{"formula": "Ca4MgGa", "sg": "C2/c, monoclinic", "xc": "DFT (r2SCAN)", "shortest Ca–Ga distance [Å]": 3.06, "shortest Ca–Mg distance [Å]": 3.46}
{"formula": "film of SiC(110) [F-43m] on BP(110) [F-43m]", "xc": "r2SCAN+rVV10", "ideal work of separation [J/m²]": 4.86, "shortest interatomic distance across the interface [Å]": 1.68, "interface dipole potential step [eV]": -0.72}
{"formula": "Nb2AlC MAX phase", "sg": "P63/mmc", "xc": "PBE0", "θ_Debye [K]": 608, "experiment": "Debye temperature 577 K (polycrystal, from elastic constants, ultrasonic speeds of sound)"}
{"formula": "VCo2Pt2", "sg": "Cmcm, orthorhombic", "xc": "r2SCAN with spin–orbit coupling", "orbital magnetic moment of vanadium with spins along c [μB]": 0.000, "V orbital magnetic moment (spin quantization axis along a) [μB]": 0.011}
{"formula": "BiIn3S4", "sg": "Cc", "case": "Bi on In's site, site 4a at 0.03 0.39 0.78, in the growth that favours it most", "xc": "r2SCAN+rVV10 with HSE06 band edges", "remark": "further charges may be stable; From another starting structure this defect rearranged the whole cell, so a lower form exists, its energies are upper limits, and its levels may be wrong", "defect formation enthalpy with the Fermi energy at midgap [eV]": 0.29}
{"formula": "LiCuPa2Se6", "sg": "P1", "xc": "r2SCAN+rVV10", "modulus of the copper nuclear quadrupole coupling e²Qq/h [MHz]": 25.8, "highest Cu NQR frequency [MHz]": 13.7}
{"formula": "PbFCl-type lanthanum fluoride sulfide (111) surface", "case": "La-terminated, with S beneath", "xc": "DFT (r2SCAN)", "E_surf [J/m²]": 0.73}
{"formula": "V3Ru2", "sg": "P4/mmm", "xc": "DFT (r2SCAN)", "shear modulus [GPa]": 97.8, "modulus of elasticity [GPa]": 259, "lateral contraction ratio ν": 0.32, "calculated density [g/cm3]": 8.86, "K [GPa]": 247, "A^U": 0.04}
{"formula": "C6H6ClN3O2", "sg": "Pc, monoclinic", "xc": "r2SCAN+rVV10", "ΔEf [eV per atom]": -0.30}
{"formula": "Cd3AsI2Br", "sg": "Pm, monoclinic", "case": "I vacancy", "xc": "the study of a defect in DD-RSH-CAM (on r2SCAN+rVV10's structures)", "defect acceptor ionization energy EA − EV from DD-RSH-CAM [eV]": 1.44, "energy distance from the anion vacancy's deepest charge transition level to the closer band edge with the DD-RSH-CAM hybrid functional [eV]": 1.09, "EC − ED (DD-RSH-CAM) [eV]": 1.09}
{"formula": "MgHfZn2", "sg": "P3, trigonal", "xc": "DFT (r2SCAN)", "ΔEf [eV per atom]": -0.14}
{"formula": "anti-CdCl2-type diyttrium carbide", "case": "-1.6% isotropic strain within the (0001) plane", "xc": "hybrid DFT (HSE06)", "lowest q = 0 optical phonon frequency ν_opt (minus sign if imaginary) [cm^-1]": 132.2}
{"formula": "BaMg2Ir", "sg": "Cmcm, orthorhombic", "xc": "DFT (r2SCAN)", "electronic density of states at the Fermi level N(EF) [per eV per atom]": 0.56}
{"formula": "Gd3CuSnS7", "sg": "P6_3, hexagonal", "xc": "DFT (r2SCAN)", "Curie–Weiss temperature [K]": -2.1}
{"formula": "Li4ZnBr6", "sg": "Cc", "xc": "r2SCAN+rVV10", "main component Vzz of the EFG tensor at Zn [×10²¹ V/m²]": -2.16, "Zn-site field-gradient asymmetry parameter": 0.60, "modulus of the zinc nuclear quadrupole coupling e²Qq/h [MHz]": 6.36, "highest Zn NQR frequency [MHz]": 1.80}
{"formula": "hexagonal zinc(II) selenide", "case": "T = 300 K", "xc": "DFT (r2SCAN)", "κph ∥ a [W/mK]": 17, "LTC along the b-axis [W/mK]": 17, "lattice thermal conductivity along [001] [W/mK]": 18, "experiment": "ZnSe (F-43m): thermal conductivity 0.19 W/(cm K) (300 K, lattice part), thermal conductivity 18 W/(m K) (polycrystal, CVD)"}
{"formula": "InMn2Rh3", "sg": "P4/mmm, tetragonal", "xc": "PET-OMat-S (machine-learned potential)", "elastic stiffness coefficient c44 [GPa]": 87.81, "Poisson's ratio from the Hill-averaged bulk and shear moduli": 0.301, "longitudinal wave velocity of the polycrystalline aggregate [km/s]": 5.024, "shear sound speed (polycrystalline) [km/s]": 2.680, "Debye temperature from elastic constants [K]": 361.4}
{"formula": "Ti5Mo3", "sg": "P4/mmm, tetragonal", "case": "uniaxial strain ∥ [001]: -1.5%", "xc": "EAM (force field)", "cell volume per atom [A^3/atom]": 16.6}
{"formula": "Al4N2PSb", "sg": "Pm, monoclinic", "xc": "DFT (r2SCAN)", "ΔEf [eV per atom]": -0.70}
{"formula": "LaYAu2Bi4", "sg": "P4mm, tetragonal", "xc": "r2SCAN+rVV10", "per-atom electron population of the occupied La(5d) states": 2.3, "occupied La 5d band centre relative to EF [eV]": -2.53, "per-atom electron population of the occupied La(4f) states": 0.2, "occupied La 4f band centre relative to EF [eV]": -1.49, "per-atom electron population of the occupied Y(4d) states": 2.1, "occupied Y 4d band centre relative to EF [eV]": -2.67}
{"formula": "L12 YPd3", "sg": "Pm-3m, cubic", "xc": "r2SCAN+D3(BJ)-ATM", "mean density of states in a window of roughly ±0.4 eV centred on EF [states/eV per atom]": 0.529}
{"formula": "Y3IrO6", "sg": "R-3, rhombohedral", "case": "Ir vacancy, at (0, 0, 0) on Wyckoff site 3a, growth optimized to form this defect", "xc": "r2SCAN with HSE06 band edges", "remark": "further charges may be stable", "defect formation energy at the valence band maximum (q = -2) [eV]": 1.93, "defect formation energy at the valence band maximum (q = -3) [eV]": 3.44}
{"formula": "Ag4O3", "sg": "C2/c, monoclinic", "xc": "DFT (r2SCAN)", "cell volume per atom [A^3/atom]": 16.1}
{"formula": "SiC", "case": "Ni migration by the interstitial mechanism, 4H, charge 0", "xc": "DFT (r2SCAN)", "remark": "this method missed its lab check", "migration energy within the (0 0 1) plane [eV]": 1.78}
{"formula": "amorphous Si68B20Zr12 oxide", "xc": "DFT (r2SCAN)", "remark": "a learned potential made the glass", "static k value": 4.444}
{"formula": "Ba3YB9O18", "sg": "P6_3/m, hexagonal", "case": "neutral O vacancy, O-rich chemical potentials, position 12i, (x, y, z) = (0.12, 0.62, 0.58)", "xc": "DFT (r2SCAN)", "unrelaxed defect formation energy [eV]": 6.98, "Δμ_tot [μB]": 0.0}
{"formula": "niobium oxide dibromide (NbOBr2)", "sg": "C2, monoclinic", "xc": "r2SCAN+rVV10", "elastic modulus c11 [GPa]": 28.5, "elastic modulus c12 [GPa]": 8.6, "elastic modulus c13 [GPa]": 18.1, "elastic modulus c22 [GPa]": 165, "elastic modulus c23 [GPa]": 11.3, "elastic modulus c33 [GPa]": 104}
{"formula": "AgRh2Si", "sg": "P4/mmm, tetragonal", "xc": "DFT-PBEsol", "room-temperature resistivity [μΩ-cm]": 8.5}
{"formula": "zinc orthostannate (Zn2SnO4)", "sg": "P4_122, tetragonal", "case": "H at an interstitial site, optimal growth conditions for forming the defect", "xc": "r2SCAN with HSE06 band edges", "defect formation energy at the valence band maximum (q = +1) [eV]": -1.67, "defect formation energy at the valence band maximum (q = 0) [eV]": 1.56}
{"formula": "Pb4CrSb3O13", "sg": "R3m, rhombohedral", "xc": "r2SCAN+U", "electron density-of-states effective mass [m0]": 0.31, "effective conduction band density of states (300 K) [cm^-3]": 4.3e+18, "ΔE to next CB (same spin) [eV]": 1.43, "hole effective mass [m0]": 3.6, "m*_DOS,h [m0]": 5.3, "Nv at 300 K [cm^-3]": 3e+20}
{"formula": "bromine nitrate (NO3Br)", "sg": "P2_12_12_1, orthorhombic", "case": "mobile electrons", "xc": "r2SCAN with spin–orbit coupling", "Seebeck coefficient at 900 K and a carrier concentration of 1e+18 cm⁻³ [uV/K]": -785, "Seebeck coefficient at 900 K and a carrier concentration of 1e+19 cm⁻³ [uV/K]": -586, "Seebeck coefficient at 900 K and a carrier concentration of 1e+20 cm⁻³ [uV/K]": -388, "Seebeck coefficient at 900 K and a carrier concentration of 1e+21 cm⁻³ [uV/K]": -195}
{"formula": "MgHf3Co4", "sg": "R-3m, rhombohedral", "xc": "DFT (r2SCAN)", "average Bader charge of Mg [e]": 1.56, "average Bader charge of Hf [e]": 1.37, "average Bader charge of Co [e]": -1.42}